| Formula | Space group | measured | Method | Result |
|---|---|---|---|---|
| YNi2Cu3 | P6/mmm | - | r²SCAN | electrical resistivity along the a axis at 300 K 10 uOhm cm; ρ_c(300 K) 8.6 uOhm cm |
| AgTi2 | I4/mmm | - | r²SCAN | electrical resistivity along the a axis at 300 K 26 uOhm cm; ρ_c(300 K) 18 uOhm cm |
| La5BiTe4 | I4/mmm | - | r²SCAN | electrical resistivity along the a axis at 300 K 30 uOhm cm; ρ_c(300 K) 33 uOhm cm |
| SrRh2Sn2 | P4/nmm | - | PBEsol+SOC | electrical resistivity along the a axis at 300 K 29 uOhm cm; ρ_c(300 K) 88 uOhm cm |
| Ga2Sc | Imma | - | r²SCAN | electrical resistivity along the a axis at 300 K 31 uOhm cm; 300 K resistivity in the b direction 21 uOhm cm; ρ_c(300 K) 29 uOhm cm |
| TiCu2P2 | P-3m1 | - | r²SCAN | electrical resistivity along the a axis at 300 K 38 uOhm cm; ρ_c(300 K) 20 uOhm cm |
| PdCoP | P4/nmm | - | r²SCAN | electrical resistivity along the a axis at 300 K 25 uOhm cm; ρ_c(300 K) 22 uOhm cm |
| Pt2PdCa2 | Immm | - | r²SCAN | electrical resistivity along the a axis at 300 K 15 uOhm cm; 300 K resistivity in the b direction 15 uOhm cm; ρ_c(300 K) 24 uOhm cm |
| Sc2AsTe | P6_3/mmc | - | r²SCAN | electrical resistivity along the a axis at 300 K 18 uOhm cm; ρ_c(300 K) 170 uOhm cm |
| NbTiC2 | P4/mmm | - | r²SCAN | electrical resistivity along the a axis at 300 K 18 uOhm cm; ρ_c(300 K) 16 uOhm cm |
| GaIr4MgSc2 | P4/mmm | - | PBEsol+SOC | electrical resistivity along the a axis at 300 K 8.1 uOhm cm; ρ_c(300 K) 8.8 uOhm cm |
| HfGe2 | Cmcm | resistivity = 170 μΩ cm (polycrystal, 293 K, four-probe), resistivity = 58.7 μΩ cm | PBEsol+SOC | electrical resistivity along the a axis at 300 K 23 uOhm cm; 300 K resistivity in the b direction 64 uOhm cm; ρ_c(300 K) 25 uOhm cm |
| SnP3 | R-3m | - | r²SCAN | electrical resistivity along the a axis at 300 K 38 uOhm cm; ρ_c(300 K) 17 uOhm cm |
| SrPdCuGe2 | I-4m2 | - | r²SCAN | electrical resistivity along the a axis at 300 K 28 uOhm cm; ρ_c(300 K) 17 uOhm cm |
| Sn7Ir5 | I4mm | - | PBEsol+SOC | electrical resistivity along the a axis at 300 K 93 uOhm cm; ρ_c(300 K) 120 uOhm cm |
| Al2Fe5 | R-3m | - | PBEsol | electrical resistivity along the a axis at 300 K 11 uOhm cm; ρ_c(300 K) 28 uOhm cm |